[PET-OMAD-S (machine-learned potential)] Zn2CdSSe2 (space group I-4m2, no. 119): lowest optical phonon at the zone centre (negative if imaginary) = 48.48 cm⁻¹, mean linear thermal expansion coefficient at 300 K = 6.117 10⁻⁶/K, mean Grüneisen parameter at 300 K = 0.674, heat capacity at constant pressure at 300 K = 141.48 J/(mol K), entropy at 298.15 K = 218.16 J/(mol K)
[GGA-PBEsol] AuBaSb (space group P6_3/mmc, no. 194): lowest optical phonon at the zone centre (negative if imaginary) = 45.15 cm⁻¹, mean linear thermal expansion coefficient at 300 K = 14.42 10⁻⁶/K, thermal expansion coefficient across the c axis at 300 K = 11.89 10⁻⁶/K, thermal expansion coefficient along the c axis at 300 K = 19.46 10⁻⁶/K, mean Grüneisen parameter at 300 K = 1.524, heat capacity at constant pressure at 300 K = 75.00 J/(mol K)
[GGA-PBE] delafossite CuAlO2 (space group R-3m): lowest optical phonon at the zone centre (negative if imaginary) = 148.1 cm⁻¹, mean linear thermal expansion coefficient at 300 K = 7.258 10⁻⁶/K, thermal expansion coefficient across the c axis at 300 K = 9.590 10⁻⁶/K, thermal expansion coefficient along the c axis at 300 K = 2.594 10⁻⁶/K, mean Grüneisen parameter at 300 K = 1.202, heat capacity at constant pressure at 300 K = 72.84 J/(mol K); vs experiment: linear thermal expansion coefficient 4.1 10⁻⁶/K (delafossite, along c), linear thermal expansion coefficient 4.1 10⁻⁶/K (delafossite, along c, 298 to 1273 K)
[GGA-PBEsol] cubic Laves phase Rh2Sr: lowest optical phonon at the zone centre (negative if imaginary) = 80.36 cm⁻¹, mean linear thermal expansion coefficient at 300 K = 12.34 10⁻⁶/K, mean Grüneisen parameter at 300 K = 2.065, heat capacity at constant pressure at 300 K = 76.53 J/(mol K), entropy at 298.15 K = 121.65 J/(mol K)
[PET-OMAD-S (machine-learned potential)] Co2YSi2 (space group I4/mmm, no. 139): lowest optical phonon at the zone centre (negative if imaginary) = 174.6 cm⁻¹, mean linear thermal expansion coefficient at 300 K = 8.213 10⁻⁶/K, mean Grüneisen parameter at 300 K = 1.449, heat capacity at constant pressure at 300 K = 109.00 J/(mol K), entropy at 298.15 K = 116.50 J/(mol K)
[GGA-PBEsol] C40 CrSi2 (space group P6222): lowest optical phonon at the zone centre (negative if imaginary) = 205.2 cm⁻¹, mean linear thermal expansion coefficient at 300 K = 7.534 10⁻⁶/K, thermal expansion coefficient across the c axis at 300 K = 8.136 10⁻⁶/K, thermal expansion coefficient along the c axis at 300 K = 6.331 10⁻⁶/K, mean Grüneisen parameter at 300 K = 1.646, heat capacity at constant pressure at 300 K = 61.38 J/(mol K); vs experiment: linear thermal expansion coefficient 12.9 10⁻⁶/K, linear thermal expansion coefficient 9.2 10⁻⁶/K (in the basal plane, 293 to 873 K), linear thermal expansion coefficient 7.4 10⁻⁶/K (along c, 293 to 873 K), Grüneisen parameter 2 (295 K, approximate), heat capacity 63.73 J/(mol K) (300 K)
[PET-OMAD-S (machine-learned potential)] MgAgAs-type NiLuSb: lowest optical phonon at the zone centre (negative if imaginary) = 156.0 cm⁻¹, mean linear thermal expansion coefficient at 300 K = 11.22 10⁻⁶/K, mean Grüneisen parameter at 300 K = 1.738, heat capacity at constant pressure at 300 K = 73.17 J/(mol K), entropy at 298.15 K = 112.32 J/(mol K)
[PET-OMAD-S (machine-learned potential)] Al3NiCoRu (space group P4mm, no. 99): lowest optical phonon at the zone centre (negative if imaginary) = 138.2 cm⁻¹, mean linear thermal expansion coefficient at 300 K = 9.753 10⁻⁶/K, mean Grüneisen parameter at 300 K = 1.734, heat capacity at constant pressure at 300 K = 133.62 J/(mol K), entropy at 298.15 K = 141.36 J/(mol K)